Compound  Symmetry  System  Method  Result  expt.
alpha-NbO2  I41/a  -  B3LYP  atomic volume 12.0 Å³ per atom  volume 11.72 Å³/atom (diffraction)
Mg2MnI6  P-31m  sheet, 1 layer  rVV10  cleaving energy 0.27 J/m2  -
NdGaO3 (neodymium gallate)  Pnma  wavelength: 193, thickness: 2000, diameter: 80, bias: 5, gap: HSE06, bands: semilocal  a photodiode's simulation (drift-diffusion, with HSE06's gap and AMSET on r2SCAN's bands)  photodiode f_3dB 4.88 GHz; QE (λ = 193 nm) 100 %; product of 3 dB bandwidth and QE 4.88 GHz; photodiode saturation current density 886.0 A/cm²  -
TiNiPt6  P4/mmm  -  r2SCAN  net magnetization 0.00 Bohr magnetons per atom  -
W2Ni3Ir4  C2/m  -  r2SCAN  closest Ir–Ir contact distance 2.57 Å; W–Ni nearest-neighbor distance 2.58 Å; Ni–Ir nearest-neighbor distance 2.62 Å  -
Ba2Cu2AlF11  P32  -  r2SCAN  net magnetization 0.00 Bohr magnetons per atom  -
Co2P3O10  P-1  (01-1) surface, top layer O, then Co2O3  r2SCAN+U  surface formation energy 0.19 J/m2  -
Cd8S6SeTe  R3m  +2% uniaxial strain along [0001], other dimensions held  Stillinger-Weber (force field)  min. optical phonon freq. at Γ (imag. as negative) 28.86 cm⁻¹  -
Ba2MnB6O12  R-3  (01-15) surface, top layer O, then O, O and B, from the bulk band edges  r2SCAN+U  surface ionisation energy 5.14 eV  -
stibivanite-2O (VSb2O5)  -  at 600 K  r2SCAN+U  upper cut-off frequency enclosing 50% of the integrated spectral thermal conductivity κ(ω) 51 cm⁻¹; upper cut-off frequency enclosing 90% of the integrated spectral thermal conductivity κ(ω) 355 cm⁻¹  -
Ca3PuS4  P4/mmm  -  HSE06  calculated band-gap energy 0.00 eV  -
K3Tl4I8  C2/m  -  HSE06  calculated band-gap energy 0.26 eV  -